DFT results

DFT (LDA) run on Zn2GeSiSb3P (space group P1) finished: E_f = 0.03 eV per atom
r2SCAN+U run on GaCrF6 (space group R32) finished: E_f = -2.98 eV per atom
DFT (r2SCAN) run on PtCu3 (space group R-3m) finished: E_f = -0.07 eV per atom [experiment: PtCu3 (Pm-3m): formation enthalpy -43.2 kJ/mol]
DFT (r2SCAN) run on BaAg2Zn (space group R-3m) finished: E_f = -0.22 eV per atom
RPA@r2SCAN run on TaIrPtNi (space group I-4m2) finished: E_f = -0.59 eV per atom
revTPSS run on Cu2CoSnSe4 (space group I-42m) (remark: doubtful: it includes the strain energy of another functional's geometry) finished: E_f = -0.15 eV per atom
r2SCAN+D3(BJ) run on Ag12In3Sn (space group P4/mmm) finished: E_f = -0.03 eV per atom
PET-MAD-S 1.6 (machine-learned potential) run on In3GaAsSb3 (space group R3m) finished: E_f = -0.25 eV per atom